DFT results

Rb<sub>3</sub>Pm<sub>2</sub>SmS<sub>6</sub> in C2/m
functional: hybrid DFT (HSE06)
remark: 4f levels left out
theoretical E<sub>g</sub>: 3.13 eV

gamma-MnSe
functional: GW (G0W0 from r2SCAN)
theoretical E<sub>g</sub>: 3.40 eV
observed: MnSe (P63mc): band gap 3.5 eV (nanostructure, optical gap)

HgAsSb in P4/nmm
functional: MN12-SX
theoretical E<sub>g</sub>: 0.00 eV

La<sub>3</sub>Ru<sub>2</sub>Sn<sub>3</sub> in C2/m
functional: r2SCAN+SOC
theoretical E<sub>g</sub>: 0.00 eV

Cu2BiMnSe4 in I-42m, on the lattice of Cu2InMnSe4
functional: DFT (r2SCAN)
theoretical E<sub>g</sub>: 0.00 eV

SiC in P6<sub>3</sub>
functional: GW (G0W0 from r2SCAN)
theoretical E<sub>g</sub>: 3.72 eV
observed: SiC (α, P63mc): band gap 3.03 eV

Sr<sub>3</sub>In<sub>2</sub>O<sub>6</sub> in I4/mmm, biaxially strained by -1.5% in the (001) plane
functional: hybrid DFT (HSE06)
theoretical E<sub>g</sub>: 2.34 eV

Fe3Cr3W8N16 in P-3m1
functional: DFT (r2SCAN)
theoretical E<sub>g</sub>: 0.00 eV

CaGdCuTe3 in Cmcm
functional: hybrid DFT (HSE06)
theoretical E<sub>g</sub>: 1.08 eV

C10H10N8Ni in P-1
functional: hybrid DFT (HSE06)
theoretical E<sub>g</sub>: 3.58 eV

Rb<sub>3</sub>Sc(OH)<sub>6</sub> in R-3c
functional: hybrid DFT (HSE06)
theoretical E<sub>g</sub>: 5.49 eV

Mo<sub>3</sub>Ru in P4/mmm
functional: HSE12s+SOC
theoretical E<sub>g</sub>: 0.00 eV
observed: Mo3Ru (phase not stated): band gap 0 eV (a metal, no gap)

HgReO3 in I4mm
functional: r2SCAN+rVV10
theoretical E<sub>g</sub>: 0.00 eV

ZnPaMo<sub>2</sub>O<sub>8</sub> in I-4
functional: r2SCAN+U
theoretical E<sub>g</sub>: 0.95 eV

MgHf2O5 in Cmcm
functional: hybrid DFT (HSE06)
theoretical E<sub>g</sub>: 6.45 eV

LiNbO3-type ZnSnO3 in R3c
functional: DFT-PBEsol
theoretical E<sub>g</sub>: 1.28 eV
observed: band gap 3.4 eV

Cs2BiGaBr6 in I4/m
functional: r2SCAN+rVV10
theoretical E<sub>g</sub>: 0.81 eV

AgCuAl<sub>2</sub>S<sub>4</sub> in I-4
functional: hybrid DFT (HSE06)
theoretical E<sub>g</sub>: 3.04 eV

Ca<sub>2</sub>V<sub>2</sub>O<sub>7</sub> in C2/m
functional: hybrid DFT (HSE06)
theoretical E<sub>g</sub>: 4.78 eV
observed: Ca2V2O7 (P-1): band gap 2.67 eV (powder, UV-visible absorption edge)

SrY2PdO6 in P21/c
functional: hybrid DFT (HSE06)
theoretical E<sub>g</sub>: 3.41 eV

InAsO<sub>2</sub> in R-3m, in the unit cell of InScO<sub>2</sub>
functional: optB86b-vdW
theoretical E<sub>g</sub>: 0.00 eV

InAl4Sb5 in Imm2, +3% biaxial strain in the (001) plane
functional: hybrid DFT (HSE06)
theoretical E<sub>g</sub>: 1.33 eV

Ag<sub>2</sub>SnSe<sub>2</sub>Te in Cmc2<sub>1</sub>, at 1 gigapascals
functional: DFT-PBEsol
theoretical E<sub>g</sub>: 0.00 eV

2H-TaSe<sub>2</sub>
functional: optB86b-vdW
theoretical E<sub>g</sub>: 0.00 eV
observed: band gap 0 eV (a metal, no gap)

KHS<sub>4</sub> in P-1
functional: hybrid DFT (HSE06)
theoretical E<sub>g</sub>: 2.22 eV

Ce<sub>5</sub>O<sub>4</sub>N in I4/m
functional: hybrid DFT (HSE06)
theoretical E<sub>g</sub>: 0.00 eV

WCu<sub>3</sub>Al<sub>4</sub> in Cmmm
functional: DFT-PBEsol
theoretical E<sub>g</sub>: 0.00 eV

IrGa<sub>15</sub>Si<sub>8</sub>Te<sub>8</sub> in C2
functional: hybrid DFT (HSE06)
theoretical E<sub>g</sub>: 0.00 eV

Li<sub>4</sub>MgNi<sub>3</sub>O<sub>8</sub> in P2/c
functional: hybrid DFT (HSE06)
theoretical E<sub>g</sub>: 1.81 eV

AgAlSe2O8 in C2/m, at 6 GPa
functional: DFT (r2SCAN)
theoretical E<sub>g</sub>: 2.08 eV

Y<sub>2</sub>VIr<sub>3</sub> in R-3m
functional: DFT (r2SCAN)
theoretical E<sub>g</sub>: 0.00 eV

Y<sub>2</sub>MnSe<sub>4</sub> in Fd-3m
functional: hybrid DFT (HSE06)
theoretical E<sub>g</sub>: 2.09 eV